DFT results

Compound	Symmetry	System	Method	Remark	Result	experiment
Ti2NbCu2Zn5	P4/mbm	-	r2SCAN	-	quadrupole coupling size (Nb) 21.0 MHz; highest NQR line (Nb) 3.49 MHz; field gradient Vzz (Cu) -3.61 ×10²¹ V/m²; field gradient's asymmetry (Cu) 0.83; quadrupole coupling size (Cu) 19.2 MHz; highest NQR line (Cu) 10.7 MHz	-
KLiSr$_{2}$Cl$_{6}$	R3	-	r2SCAN+rVV10	-	mean Bader basin volume (K) 20.4 Å³; mean Bader basin volume (Li) 4.0 Å³; mean Bader basin volume (Sr) 19.2 Å³; mean Bader basin volume (Cl) 36.7 Å³	-
FeCrO3	R-3	-	GW (G₀W₀@r2SCAN)	-	calculated band gap 1.58 eV	FeCrO3 (alloy, R-3c): band gap 1.67 eV (diffuse reflectance at room temperature)
C15b Laves phase MgCu$_{4}$Sn	-	-	HSEsol	-	lowest optical phonon at the zone centre (negative if imaginary) 74.63 cm⁻¹	-
Na$_{2}$PuZr$_{2}$Se$_{6}$	C2/m	-	r2SCAN+rVV10	-	states at the Fermi level 0.36 per eV per atom	-
TeSe$_{2}$	R$\bar{3}$m	-	r2SCAN + SOC	The undoped crystal's own electrons and holes change the coefficient by 10 μV/K or more up to 10¹⁹ per cm³ at 300 K, up to 10²⁰ at 600 K and up to 10²⁰ at 900 K, and the second set's often at heavier doping and lower temperature too. Those values, of which some even have their sign reversed, hang on the gap, and on giving electrons and holes the same relaxation time. r2SCAN usually makes a gap too narrow. HSE06 gives these bands a gap of 0.25 eV	undoped Seebeck coefficient with scattering by density of states (300 K) -167 μV/K; undoped Seebeck coefficient with scattering by density of states (600 K) -82 μV/K; undoped Seebeck coefficient with scattering by density of states (900 K) -55 μV/K	-
La$_{2}$CoRh$_{2}$Ni	C2/m	+1.6% uniaxial strain along [010]	HSE06	-	lowest optical phonon at the zone centre (negative if imaginary) 84.45 cm⁻¹	-
AgCN	R3m	-	r2SCAN+rVV10 and r2SCAN	-	mean longitudinal polar phonon 21 meV	-
Ga$_{3}$AlN$_{4}$	Cm	at 300 K	r2SCAN	-	median free path (heat carriers) 660 nm; median speed (heat carriers) 4.3 km/s; median lifetime (heat carriers) 130 ps	-
La3RuC4	C2/m	-	r2SCAN	-	plasma frequency 2.68 eV; rms Fermi velocity 3.36 ×10⁵ m/s; resistivity times mean free path 24.9 ×10⁻¹⁶ Ω m²; lowest plasma frequency 2.07 eV; highest plasma frequency 3.31 eV; resistivity times mean free path along best axis 16.7 ×10⁻¹⁶ Ω m²	-
BaAg2MnV2O8	P-3	-	r2SCAN+U	-	mean spins with what they induce (Mn) 5 μB	-
Sc$_{2}$V$_{4}$O$_{9}$	P$\bar{3}$c1	-	r2SCAN	-	highest vibration at Γ, without the longitudinal shift 640 cm⁻¹; share of the strongest infrared line in the strength of all 24 %; strength of the strongest infrared line 4528 km/mol per formula unit; strength per volume of all the infrared lines 117.11 km/mol per Å³; frequency of the strongest infrared line 457 cm⁻¹	-
KLiMnBr6	P312	-	r2SCAN+U+rVV10 shifted to the HSE06 gap	-	refractive index at 589 nm (across c) 2.36; refractive index at 589 nm (along c) 2.22	-
tetrapotassium hexaniobate	Pna2$_{1}$	-	PBE	-	formation energy -2.59 eV per atom	-
HfPd$_{6}$Cu$_{2}$	C2/m	-	r2SCAN	-	interband ε2 (0.5 eV) 70; interband ε2 (0.75 eV) 56; interband ε2 (1 eV) 44; interband ε2 (1.25 eV) 36; interband ε2 (1.5 eV) 32; interband ε2 (2 eV) 23	-
silver sulfite	P2$_{1}$/c	-	r2SCAN	-	elastic constant (C11) 67.5 GPa; elastic constant (C12) 48.3 GPa; elastic constant (C13) 45.6 GPa; elastic constant (C22) 82.6 GPa; elastic constant (C23) 44.1 GPa; elastic constant (C33) 63.3 GPa	-
LiAcNbN3	C2/c	-	HSE06	-	calculated least direct gap 2.11 eV; calculated band gap with spin-orbit coupling 1.79 eV; calculated least direct gap with spin-orbit coupling 2.06 eV	-
Ca2TiPt4Si3	P-4m2	-	r2SCAN	-	mean Bader basin volume (Ca) 12.8 Å³; mean Bader basin volume (Ti) 10.6 Å³; mean Bader basin volume (Pt) 24.8 Å³; mean Bader basin volume (Si) 13.8 Å³	-
melt-quenched amorphous O$_{0.5714}$In$_{0.1429}$Ga$_{0.1429}$Zn$_{0.1429}$	-	selenium incorporated on the indium site, mean over sites	r2SCAN	the same calculation in HSE06 failed its lab check; a learned potential made the glass	transition level above valence band (+2/+1) -0.28 eV; transition level above valence band (+1/0) 2.30 eV	-
GeB$_{4}$O$_{8}$	C2	-	r2SCAN	-	electronic permittivity by r2SCAN 2.77	-
LaZnGa$_{6}$	P4/mmm	-	r2SCAN	-	quadrupole coupling size (Zn) 0.647 MHz; highest NQR line (Zn) 0.194 MHz	-
ZrTiCu	I4mm	-	r2SCAN	-	formation energy -0.11 eV per atom	-
Sr$_{2}$AgAuCo$_{2}$Si$_{4}$	C222	-	SevenNet-l3i5 (machine-learned potential)	without LO-TO splitting	highest zone-center phonon 348 cm⁻¹	-
Sn$_{4}$GeS$_{4}$Se$_{6}$	P3m1	-	rVV10	-	lowest optical phonon at the zone centre (negative if imaginary) 13.34 cm⁻¹	-